Simulation summary

PBEsol run on RuO2 in P42/mnm, +1.5% uniaxial strain along [110] finished: electron-phonon coupling constant λ = 1.573, electrons' mean free path at 300 K = 4.123 nm
r2SCAN run on cubic tantalum(IV) carbide finished: electron-phonon coupling constant λ = 0.978, electrons' mean free path at 300 K = 3.631 nm [measured: electron–phonon coupling constant 0.65 (rock salt, powder, by McMillan's formula, specific heat and Tc with McMillan formula)]